{"formula": "hexagonal Fe2P", "xc": "DFT-r2SCAN", "C33 [GPa]": 342, "C44 [GPa]": 128, "C66 [GPa]": 115}
{"formula": "HgMg2Se3", "sg": "No. 9", "case": "Hg vacancy", "xc": "DFT-HSE06", "remark": "further charges may be stable", "(0/2+) CTL above the VBM [eV]": 0.84, "(0/2+) CTL below the CBM [eV]": 1.36, "(2-/0) CTL above the VBM [eV]": 1.00, "(2-/0) CTL below the CBM [eV]": 1.20}
{"formula": "In4Au3MgBa2", "sg": "No. 115", "xc": "DFT-r2SCAN", "N_5d(E_F) of Ba in states/(eV·Ba atom)": 0.71, "N_5d(E_F) of Au in states/(eV·Au atom)": 0.10, "N_5s(E_F) of In in states/(eV·In atom)": 0.053, "N_5p(E_F) of In in states/(eV·In atom)": 0.80}
{"formula": "SnCoAg2S4", "sg": "No. 82", "case": "ε_biax = +0.5% in the (001) plane", "xc": "DFT-HSE06", "calculated band-gap energy [eV]": 2.03}
{"formula": "La2Ni4GeSi3", "sg": "P-4m2", "xc": "DFT-r2SCAN", "ρ × λ (worst axis) [×10⁻¹⁶ Ω m²]": 24.0}
{"formula": "SrCsF3", "sg": "No. 221", "case": "electrons in the conduction band", "xc": "r2SCAN + SOC", "Seebeck coefficient (1e+18 cm⁻³ doping, 600 K) [uV/K]": -486, "Seebeck coefficient (1e+19 cm⁻³ doping, 600 K) [uV/K]": -291, "Seebeck coefficient (1e+20 cm⁻³ doping, 600 K) [uV/K]": -118}
{"formula": "LaBa2SbO6", "sg": "No. 12", "case": "electrons in the conduction band", "xc": "HSE06 + SOC", "max. power factor/τ (T = 300 K) [×10¹⁰ W/(m K² s)]": 8.2, "max. power factor/τ (T = 600 K) [×10¹⁰ W/(m K² s)]": 26, "max. power factor/τ (T = 900 K) [×10¹⁰ W/(m K² s)]": 45}
{"formula": "LiCrPO4F", "sg": "No. 2", "xc": "HSE06, on the structure from r2SCAN+rVV10", "electronic contribution to the relative permittivity at the HSE06 level": 2.98}
{"formula": "InGaS3", "sg": "P1", "xc": "r2SCAN+rVV10", "nearest-neighbour bond length d(Ga–S) [angstrom]": 2.21, "nearest-neighbour bond length d(In–S) [angstrom]": 2.45}
{"formula": "NiRu2Si", "sg": "No. 123", "xc": "DFT-r2SCAN", "magnitude of e²qQ/h at the Ni site [MHz]": 0.674, "frequency of the uppermost Ni NQR line [MHz]": 0.337, "main component V_zz of the EFG tensor at Si [×10²¹ V/m²]": 1.59, "η of the EFG at Si": 0.00}
{"formula": "SnZrO4", "sg": "No. 119", "case": "ε_biax = +0.8% in the (001) plane", "xc": "DFT-r2SCAN", "out-of-plane strain normal to (001) [%]": -0.934}
{"formula": "Yb2(C3H2O6)3·6H2O", "sg": "No. 155", "xc": "r2SCAN+rVV10", "m* of holes parallel to the (001) plane [m_e]": 3.9, "hole effective mass along [001] [m_e]": 2.4}
{"formula": "Mn2BiSrO6", "sg": "No. 8", "xc": "r2SCAN+U", "nearest-neighbour bond length d(Mn–O) [angstrom]": 1.92, "nearest-neighbour bond length d(Bi–O) [angstrom]": 2.31, "nearest-neighbour bond length d(Sr–O) [angstrom]": 2.55}
{"formula": "IrHf4As", "sg": "No. 124", "xc": "DFT-r2SCAN", "N(E_F) with SOC [per eV per atom]": 0.79}
{"formula": "Ag2GaBSe4", "sg": "I-4", "case": "Si on Ga's site, in the growth that favours it most", "xc": "r2SCAN with HSE06 band edges", "formation energy in the +1 charge state with the Fermi level at the valence band maximum [eV]": 0.30, "formation energy in the 0 charge state with the Fermi level at the valence band maximum [eV]": 2.18, "formation energy in the -1 charge state with the Fermi level at the valence band maximum [eV]": 3.52}
{"formula": "Co2CaAs2", "sg": "No. 129", "xc": "DFT-r2SCAN", "E_form [eV/atom]": -0.54}
{"formula": "tetragonal TiPbO3", "case": "Ti on the Pb site", "xc": "DFT-HSE06", "remark": "further charges may be stable", "300 K emission peak width (FWHM) for capture of a CBM electron by the +2 charge state [eV]": 0.66}
{"formula": "RhHg2F8", "sg": "No. 2", "xc": "DFT-r2SCAN", "hole effective density of states (Nv) at 300 K [cm^-3]": 2.2e+21, "VB1–VB2 splitting in the spin channel of the VBM [eV]": 0.14, "energy spacing ΔE between the α- and β-spin valence-band tops [eV]": 0.28}
{"formula": "Au4AgSb", "sg": "No. 65", "xc": "DFT-r2SCAN", "real part of the dielectric function at 633 nm": -12, "imaginary part of the dielectric function at 633 nm": 24}
{"formula": "Bi2Y6As3Te", "sg": "No. 12", "xc": "r2SCAN+rVV10", "N_4d(E_F) of Y in states/(eV·Y atom)": 0.31, "N_6s(E_F) of Bi in states/(eV·Bi atom)": 0.001, "N_6p(E_F) of Bi in states/(eV·Bi atom)": 0.092, "N_4s(E_F) of As in states/(eV·As atom)": 0.002, "N_4p(E_F) of As in states/(eV·As atom)": 0.048, "N_5s(E_F) of Te in states/(eV·Te atom)": 0.001}
{"formula": "Hf3VCo4", "sg": "P4/mmm", "case": "+2% biaxial strain in the (001) plane, other dimensions held", "xc": "DFT-r2SCAN", "density of states within about 0.2 eV of the Fermi energy [states/eV per atom]": 0.409, "spin polarization around the Fermi energy [%]": 66.08, "maximum local spin moment [μ_B]": 1.480, "E(ε) − E(0) [meV atom⁻¹]": 13.15, "mean in-plane stress σ_∥ (positive = tensile) [GPa]": 6.786}
{"formula": "amorphous 95.3ZrO2·4.7Y2O3", "xc": "r2SCAN+rVV10", "remark": "a learned potential made the glass", "electronic dielectric constant": 4.78, "static dielectric constant ε_0": 25.5}
{"formula": "brownmillerite-type Al2Ca2O5", "xc": "DFT-r2SCAN", "static ε_r": 11.6}
{"formula": "Ni5O8", "sg": "No. 44", "xc": "r2SCAN+U", "hole effective density of states (Nv) at 300 K [cm^-3]": 3.5e+19, "VB1–VB2 splitting in the spin channel of the VBM [eV]": 0.15, "energy spacing ΔE between the α- and β-spin valence-band tops [eV]": 1.10}
{"formula": "CrBa3O5", "sg": "No. 140", "xc": "r2SCAN+U", "cell volume per atom [Å³ per atom]": 17.3}
{"formula": "C-type Sc2O3", "case": "S atom occupying an O lattice site", "xc": "r2SCAN with HSE06 band edges", "remark": "further charges may be stable", "(2+/4+) CTL above the VBM [eV]": 1.45, "(2+/4+) CTL below the CBM [eV]": 4.24, "(0/2+) CTL above the VBM [eV]": 1.89, "(0/2+) CTL below the CBM [eV]": 3.80}
{"formula": "PbTe", "sg": "No. 139", "experiment": "PbTe (Fm-3m): band gap 0.29 eV (powder, diffuse reflectance); PbTe (rocksalt, Fm-3m): smallest direct gap 0.32 eV (300 K, direct)", "xc": "DFT-HSE06", "calculated E_g^dir [eV]": 1.19, "calculated E_gap with SO coupling [eV]": 0.15, "calculated direct band gap with SOC [eV]": 0.60}
{"formula": "Zn5Zr2Sc", "sg": "No. 139", "xc": "DFT-HSE06", "density of states within about 0.2 eV of the Fermi energy [states/eV per atom]": 0.390}
{"formula": "Hf4MnRu3", "sg": "Pmmm", "xc": "r2SCAN + SOC", "μ_orb of Mn (spins ∥ b) [μ_B]": -0.002}
{"formula": "ZnEuSi", "sg": "No. 194", "xc": "DFT-r2SCAN", "L* value": 71, "colour parameter a*": -1, "CIELAB yellow-blue coordinate b*": 7, "colour coordinate C* (CIELAB)": 7}
{"formula": "NaBS2O8", "sg": "P2/c", "case": "interstitial H, in the growth that favours it most", "xc": "r2SCAN with HSE06 band edges", "E_form (E_F at midgap) [eV]": 2.09}
{"formula": "Bi2Ge3O9", "sg": "P63/m", "case": "electrons", "xc": "r2SCAN + SOC", "Seebeck coefficient (1e+18 cm⁻³ doping, 900 K) [uV/K]": -711, "Seebeck coefficient (1e+19 cm⁻³ doping, 900 K) [uV/K]": -512, "Seebeck coefficient (1e+20 cm⁻³ doping, 900 K) [uV/K]": -316, "Seebeck coefficient (1e+21 cm⁻³ doping, 900 K) [uV/K]": -131}